formula, space group, case, functional, remark, result, experimental value
hexagonal SnZr5Sb3, "P6_3/mcm, #193", -, r2SCAN, -, average volume per atom 22.1 Å³ per atom, -
rhombohedral SnTe, "R3m, #160", -, PBEsol, without LO-TO splitting, highest Γ-point phonon frequency 35 cm⁻¹, "SnTe (rock salt, Fm-3m): zone-centre TO phonon 3.2 meV, or 25.8 cm⁻¹ (4 K)"
tetragonal Tl5S2Br, "I4/mcm, #140", -, r2SCAN+rVV10, -, average volume per atom 28.6 Å³ per atom, -
HC(NH2)2SnBr3, Amm2, -, r2SCAN+rVV10, -, calculated band gap 0.93 eV, -
rhombohedral MoLaN3, "R3c, #161", -, r2SCAN+rVV10, -, density ρ 7.08 g/cc; energy above the convex hull of competing phases -24 meV/atom; cohesion energy 6.09 eV per atom, -
tetragonal Fe2NaRbO4, "I-4, #82", -, r2SCAN, -, highest magnetic moment on any atom 3.51 μ_B; volume magnetization μ_0M 0.00 T; energy by which FM order is favored over the best competing order -420 meV per magnetic atom, -
monoclinic FeMnGe4, "Cm, #8", -, r2SCAN, -, average volume per atom 15.5 Å³ per atom, -
monoclinic TiCrF5, "C2/c, #15", -, r2SCAN, -, volume magnetization μ_0M 0.60 T; energy by which FM order is favored over the best competing order 4 meV per magnetic atom, saturation moment per atom 0.254 μB
orthorhombic V2MnCs2O6Cl2, "Cmm2, #35", -, r2SCAN+U, -, formation energy per atom -2.30 eV per atom, -
trigonal K6HCl3, "P3m1, #156", -, r2SCAN+rVV10, -, total magnetic moment per atom 0.00 μ_B/atom, -
TaMoN, P4/nmm, -, r2SCAN, doubtful: it includes the strain energy of another functional's geometry, formation energy per atom -0.88 eV per atom, -
chalcopyrite CuAlS2, I-42d, -, LDA, -, average volume per atom 17.6 Å³ per atom, volume 18.57 Å³/atom (diffraction)
orthorhombic CoCuKS3, "Cmcm, #63", -, PBE, -, formation energy per atom -0.45 eV per atom, -
CaHgPb, P63mc, -, isotropic Eliashberg theory in PBEsol, -, isotropic Eliashberg T_c 0.0 K, -
orthorhombic K2Se3, "Cmc2_1, #36", -, PBEsol, -, average volume per atom 29.2 Å³ per atom, volume 30.89 Å³/atom (diffraction)
tetragonal CdPd2Mg, "P4/mmm, #123", -, r2SCAN, -, average volume per atom 16.3 Å³ per atom, -
tetragonal Ru3CaLi2P3, "P4/nmm, #129", -, PBEsol, -, average volume per atom 16.2 Å³ per atom, -
hexagonal Nb3AsI6, "P-6, #174", -, r2SCAN+rVV10, -, density ρ 5.40 g/cc; energy above the convex hull of competing phases 14 meV/atom; cohesion energy 3.87 eV per atom, -
orthorhombic SnSr, "Cmcm, #63", -, isotropic Eliashberg theory in PBEsol, -, isotropic Eliashberg T_c 0.0 K, -
TbTaO4, P2/c, -, "r2SCAN, with a core hole", -, mean O 1s core-level binding energy from core-hole calculations 527.92 eV; ΔE_B of O 1s (max − min over sites) 0.33 eV, -
monoclinic PtKTe2, "C2/m, #12", -, PBE, -, average volume per atom 31.8 Å³ per atom, -
hexagonal BiMg, "P-6m2, #187", "Au dopant on a Bi site (AuBi), under +1% of biaxial strain in the (0001) plane, 1 in 18", PBEsol, doubtful, energy of substitution -0.51 eV, -
tetragonal MoNbSr2O6, "I4/m, #87", -, r2SCAN, -, volume magnetization μ_0M 0.00 T; energy by which FM order is favored over the best competing order -162.5 meV per magnetic atom, -
monoclinic Sn2CdO3(100) surface, "C2/m, #12", 13.7 Å film, r2SCAN, -, calculated band gap 1.43 eV, -